With r²SCAN+rVV10, we obtain for Ca₅Sb₄ (space group Cmce, no. 64) a ΔH_f of -1.2 eV atom⁻¹.
Calculations on LiCuPu2O2Se2 (space group P-4m2) with r2SCAN meta-GGA yield an average electron effective mass of 4.20 mₑ.
With r2SCAN meta-GGA, we obtain for CaSc2Pd3 (space group P4/mmm) a n(Sc 3d) per atom summed over filled states of 1.7, a band center ε_3d − E_F of occupied Sc states of -2.48 eV, a n(Pd 4d) per atom summed over filled states of 9.4 and a band center ε_4d − E_F of occupied Pd states of -3.45 eV.
Experiment gives Na3Mg(CO3)(PO4) (P21/m) a volume of 11.58 Å³/atom (300 K, diffraction). With r²SCAN+U, we obtain for Na₃Mg(CO₃)(PO₄) (space group P2₁/m, no. 11) a volume per atom of 11 A^3/atom.
With r2SCAN meta-GGA, we obtain for MgGaSn (space group I4mm, no. 107) a real part of the dielectric function at 633 nm of -40 and an Im(ε) at 633 nm of 31.
With HSE06 hybrid DFT, we obtain for Ni₈Zn₂Sn (space group C2/m, no. 12) a calculated band gap of 0.0 eV.
With r2SCAN meta-GGA, we obtain for Sc2CoAgSn2 (space group P3m1) a density of states at the Fermi level with spin-orbit coupling of 0.49 per eV per atom.
With r2SCAN meta-GGA, we obtain for cesium magnesium hexacyanoferrate(II) (space group Fm3̄m, no. 225) a Cs RMS displacement per axis at 298 K of 0.200 angstrom, a Mg RMS displacement per axis at 298 K of 0.097 angstrom, a Fe RMS displacement per axis at 298 K of 0.090 angstrom, a C RMS displacement per axis at 298 K of 0.116 angstrom and a N RMS displacement per axis at 298 K of 0.156 angstrom.
As measured, Ba2CdTeO6 (I4/m) has a band gap of 3.3 eV (powder, diffuse reflectance). With r²SCANh, we obtain for Ba₂CdTeO₆ (space group R3̄, no. 148) a calculated band gap of 2.9 eV.
Calculations on NaFe₃O₅ (space group Pnnm, no. 58) with r²SCAN+U yield a m*_DOS (electrons) of 14 mₑ, an effective density of states in the conduction band at 300 K of 1.3e+21 cm⁻³, a separation between the lowest conduction band and the next one of the same spin of 0.00 eV, a m_h of 1.3 mₑ, a hole DOS mass m_dh of 2.2 mₑ and an effective valence band density of states (300 K) of 8.1e+19 cm⁻³.
Calculations on Na2PbAt4 (space group Cmmm) with r²SCAN shifted to the HSE06 gap with spin–orbit coupling yield a long-wavelength index of refraction of 2.47, a high-frequency dielectric constant ε_∞ of 6.12, a RI at 589 nm of 3.23, a static electronic birefringence of 0.096, a refractive-index anisotropy at 589 nm of 0.779 and a photon energy hν at the 1 per micron onset of direct absorption of 2.10 eV.
Calculations on La₂NiBi₄ (space group P4̄m2, no. 115) with r²SCAN+rVV10 yield a shear modulus G of 31.4 GPa, a Young's modulus of elasticity of 80.7 GPa, a Poisson's coefficient ν of 0.29, a ρ of 9.52 g/cm³, a bulk modulus under hydrostatic loading of 61.4 GPa and a universal anisotropy index A^U of 0.50.
With r²SCAN+rVV10, we obtain for C₆H₁₂CuN₂O₈ (space group Fdd2, no. 43) a ΔH_f of -0.8 eV atom⁻¹.
With r²SCAN+rVV10, we obtain for Sr6AsP2N (space group P21/c) an electron effective mass along a direction 12° from [001] of 0.28 mₑ and an effective mass of electrons in the plane perpendicular to that direction of 0.23 mₑ.
Calculations on C14H11N3S2 (space group P-1) with r²SCAN+rVV10 shifted to the HSE06 gap yield a calculated absorption onset energy minus bandgap of 0.07 eV, a photon energy hν at the 10 per micron onset of direct absorption of 1.84 eV and an ideal solar cell efficiency for a 0.5 μm thick absorber with direct absorption only of 25.0 %.
With r2SCAN meta-GGA, we obtain for CuSb (space group P6₃/mmc, no. 194) a charge-current spin polarization P_j (majority spin positive) of 0.00 %, a smallest principal plasma frequency of 7.51 eV, a max. eigenvalue of the ω_p tensor of 7.94 eV, a ρλ product of 8.7 10⁻¹⁶ Ω m², a best-axis ρλ product of 7.9 10⁻¹⁶ Ω m² and a resistivity times electron mean free path along the axis where the product is largest of 9.2 10⁻¹⁶ Ω m².
Calculations on Sb substituting for Co in D019 WCo3 (space group P63/mmc) (1 in 18) with PET-OMat-S (machine-learned potential) yield a substitution energy of 2.0 eV.
With r2SCAN meta-GGA, we obtain for Ti3Ta3C5 (space group Cm) a ΔH_f of -0.9 eV atom⁻¹.
With r²SCAN+rVV10, we obtain for Y₄OsBr₄ (space group C2/c, no. 15) a mean Y on-site force constant of 127 N/m, a mean Os on-site force constant of 211 N/m and a mean Br on-site force constant of 57 N/m.
With r2SCAN meta-GGA, we obtain for V₄CrRu (space group Cmmm, no. 65) a magnitude of the Ru quadrupole coupling constant of 12.8 MHz and a highest NQR transition frequency for Ru of 3.38 MHz.
With r²SCAN+rVV10 with HSE06 band edges, we obtain for the SrO-ended cubic perovskite-structured SrTiO₃(001)/Bi(0001) interface a barrier height Φ_Bn of 2.18 eV.
With r2SCAN meta-GGA, we obtain for Ca₂Ni₁₆Ga (space group R3m, no. 160) a density of states at the Fermi level of 1.02 per eV per atom.
Calculations on AlCO₄ (space group P1̄, no. 2) with r²SCAN+rVV10 yield a ρ of 2.36 g/cm³, an energy above the convex hull of competing phases of 40 meV atom⁻¹ and a cohesive energy E_c of 5.87 eV atom⁻¹.
Calculations on Sr₂SnBiP (space group P2₁/m, no. 11) with r²SCAN+rVV10 yield an electron effective mass along the b axis of 0.079 mₑ, an electron effective mass along [001] of 0.20 mₑ and an effective electron mass along a* of 0.78 mₑ.